DFT results

| Formula | Space group | System | Theory | Result | experiment |
|---|---|---|---|---|---|
| Nb2V4BeAl | #123 | - | DFT (r2SCAN) | density 5.95 g/cm³; energy above competing phases 105 meV/atom; cohesive energy 5.00 eV/atom; states at Fermi level 1.05 per eV per atom | - |
| AgCuS | Pnma | (010) surface, 4.0 Å film | DFT-PBEsol | surface electron affinity 3.03 eV | - |
| α-bismuth | - | pressurized to 2 GPa | DFT-PBE | volume 34.6 Å³ per atom | Bi (R-3m) at ambient pressure: volume = 35.07 Å³/atom (78 K, diffraction) |
| w-BN | P63mc | at 9 GPa | DFT-PBEsol | lattice constant a 2.523 Å; lattice constant c 4.175 Å; density 3.580 g/cm³; mean distance to the nearest neighbour 1.549 Å; shortest distance from N to its first shell of neighbours 1.549 Å; longest distance from N to its first shell of neighbours 1.563 Å | BN (wurtzite (B4), P63mc) at ambient pressure: a = 2.55, c = 4.215 Å (X-ray powder diffraction); BN (wurtzite, P63mc) at ambient pressure: density = 3.48 g/cm³ (300 K) |
| LiSc4Ru3 | #123 | - | DFT (r2SCAN) | density 5.60 g/cm³; cohesive energy 5.06 eV/atom; states at Fermi level 0.56 per eV per atom | - |
| ordered Hf0.5Ti0.5O2 | #7 | - | DFT-PBE | static dielectric constant 26.6 | Hf0.5Ti0.5O2 (Pbcn): static permittivity = 33.3 (ceramic, quenched (high) form) |
| LaPdCuSi2 | #119 | - | DFT (LDA) | density 7.19 g/cm³; states at Fermi level 0.37 per eV per atom | - |
| polarite (Pd2PbBi) | - | - | DFT (r2SCAN) | density 12.34 g/cm³; energy above competing phases 14 meV/atom; cohesive energy 3.60 eV/atom; states at Fermi level 0.36 per eV per atom | - |
| YGaN2 | #156 | -0.75% isotropic strain within the (11-20) plane | DFT-PBEsol | volume 14.5 Å³ per atom | - |
| K2NaScSb2 | #72 | - | DFT (r2SCAN) | formation energy -0.83 eV per atom | - |
| NaInSnTe4 | #82 | - | DFT-PBEsol | formation energy -0.32 eV per atom | - |
| rock-salt calcium sulfide | #225 | - | PET-OMat-S (machine-learned potential) | volume 23.4 Å³ per atom | volume = 23.03 Å³/atom (diffraction) |